First-principles data

Compound; Symmetry; Case; lab value; Method; Result
AgSc2AsSe2; I-4m2; -; -; r2SCAN meta-GGA; theoretical smallest direct gap 1.869 eV
Cs2PtCl2Br2; Pmm2; -3% biaxial strain in the (001) plane; -; HISS; "theoretical smallest direct gap 4.087 eV; energy relative to the unstrained cell 5.442 meV/atom; mean in-plane stress, positive in tension -0.763 GPa"
NaBaSeF; P4/nmm; on the lattice of NaBaTeF; -; GGA-PBEsol; theoretical smallest direct gap 2.245 eV
SnGe; P2_1; -; -; HSE06 hybrid DFT; theoretical smallest direct gap 0.534 eV
germanium disulfide; I-42d; -; -; HSE06 hybrid DFT; theoretical smallest direct gap 3.881 eV
fluorite cadmium fluoride; -; -0.75% uniaxial strain along [111]; unstrained CdF2 (Fm-3m): smallest direct gap 8.7 eV; DD-r2SCANH; theoretical smallest direct gap 7.988 eV
Ca4N2ClI; R-3m; +2.4% biaxial strain in the (11-20) plane; -; r2SCAN meta-GGA; theoretical smallest direct gap 2.795 eV
L21 TiFe2Si; -; -; TiFe2Si (full Heusler L2_1, Fm-3m): band gap 0.4 eV (film, 300 K, optical absorption); GGA-PBEsol; theoretical smallest direct gap 0.399 eV
Ruddlesden-Popper strontium orthostannate; I4/mmm; at 1.5 GPa; Sr2SnO4 (Cmce) at ambient pressure: optical gap 4.6 eV (roughly, at an unstated temperature, by optical absorption); MVS; theoretical smallest direct gap 4.556 eV
NaAsS2; C2/c; -; NaAsS2 (P21/c): band gap 2.23 eV; HSE06 hybrid DFT; theoretical smallest direct gap 1.939 eV
Be2SnSiAs4; I-4; -1.6% biaxial strain in the (110) plane; -; evGW0@r2SCAN; theoretical smallest direct gap 1.417 eV
Ag2ZnGa2S5; Cm; on the lattice of Ag2ZnIn2S5; -; GW (G₀W₀@r2SCAN); theoretical smallest direct gap 1.409 eV
CuScSeTe; R3m; -3% uniaxial strain along [11-20]; -; HSE06 hybrid DFT; theoretical smallest direct gap 1.432 eV
Ag2CdSiSe4; Pmn2_1; -; -; evGW0@PBEsol; "theoretical smallest direct gap 1.236 eV; median energy of the optical transitions 5.605 eV"
strontium indium sulfide; I422; -; -; DD-r2SCANH; theoretical smallest direct gap 3.963 eV
Pb2ScNbO6; P4/mmm; -; Pb2ScNbO6 (alloy, Pm-3m): band gap 3.2 eV (optical absorption edge); HSE06 hybrid DFT; theoretical smallest direct gap 2.462 eV